Computed values

Compound; Symmetry; Case; Functional; Remark; Result; measured
Ni5Sb2; C2/m; -; DFT (r2SCAN); -; "average Bader volume per Ni atom 11.5 Å3; average Bader volume per Sb atom 17.8 Å3"; -
FeAl2O4; Fd-3m; -; hybrid DFT (HSE06); -; theoretical E_gap 3.4 eV; -
Pt12AgGa3; P4/mmm; -; DFT (r2SCAN); -; "hyperbolic window width 0.00 eV; average interband ε₂ between 800 and 2500 nm 47"; -
Ge3VCl9; Cc; -; r²SCAN+U+rVV10; -; formation energy -1.0 eV/atom; -
Ca3Cu2Zn2P4; P-3m1; calculated at 300 K; DFT (r2SCAN); -; "frequency at which the normalised accumulated lattice thermal conductivity reaches 50% 72 cm⁻¹; frequency at which the normalised accumulated lattice thermal conductivity reaches 90% 133 cm⁻¹"; -
filled skutterudite LaFe4Sb12; -; -; MS2; -; unit cell dimension a 9.100 Å; a = 9.139 Å (filled skutterudite)
IF5; Cmc21; +1% biaxial strain in the (001) plane; HSE06+D3; -; volume per atom 17 Å^3/atom; unstrained IF5 (C2/c): volume = 15.91 Å³/atom (diffraction)
Zr4MnNiP2; Pm; -; DFT (r2SCAN); -; product of resistivity and electron mean free path along the least favourable axis 69.9 ×10⁻¹⁶ Ω m²; -
Pb2GaAlS5; Cmc21; -; DFT (r2SCAN); -; theoretical E_gap 1.4 eV; -
SrCoN; Cmcm; double counting: fixed, bands: r2scan, kelvin: 600, wavelength: 5000; r²SCAN+DMFT at 600 K with no U on the anions and a fixed double counting; -; "paramagnetic gap from the DMFT optics calculation 0.0 eV; reflectivity at 5000 nm (DMFT) 61 %; DMFT absorption coefficient at 5000 nm 15.6 per μm; ratio of DMFT to DFT optical spectral weight up to 0.5 eV 69 %; DMFT solar absorptance of a flat surface 66 %; T_vis of a 10 nm metal film from DMFT 63 %"; -
Ti6IrSb; Pm-3; -; DFT (r2SCAN); -; "elastic modulus c11 231 GPa; elastic modulus c12 100 GPa; elastic modulus c44 39.2 GPa"; -
P42/mnm CoGa3(100) on F-43m ZnTe(110), fit 2; -; -; r²SCAN+rVV10 with HSE06 band edges; this method failed a lab check: a barrier's change between two metals on one substrate; "Schottky barrier Φ_n 1.26 eV; Schottky barrier Φ_p 0.778 eV"; -
Sr2MnN2; C2/m; -; DFT (r2SCAN); -; "elastic modulus c44 30.7 GPa; elastic modulus c55 34.8 GPa; elastic modulus c66 34.2 GPa; elastic modulus c15 6.2 GPa; elastic modulus c25 -1.3 GPa; elastic modulus c35 9.5 GPa"; -
Nb2PtZn; Pmmm; -; DFT (r2SCAN); -; "C_abs/V of a small sphere in water (400–700 nm) 13 μm²/μm³; C_abs/V of a small sphere in water (700–1350 nm) 5.1 μm²/μm³"; -
CaReF6; R-3; ε_biax = +2% in the (11-20) plane; DFT-PBEsol; without LO-TO splitting; highest-frequency Γ mode without LO–TO splitting 651 cm⁻¹; -
WMoS4; P-6m2; S vacancy, site 2g at 0 0 0.38; r²SCAN+rVV10 with HSE06 band edges; -; "E(0/-) - E_VBM 0.95 eV; E_CBM - E(0/-) 0.42 eV"; -